DFT results

## triclinic BeNiF6 (P1, No. 1)
DFT-HSE06 results
calculated band gap: 3.39 eV

## wurtzite InP
DFT-HSE06 results
calculated band gap: 1.53 eV
experiment: InP (P63mc): band gap 1.42 eV (nanostructure, 300 K, photoluminescence)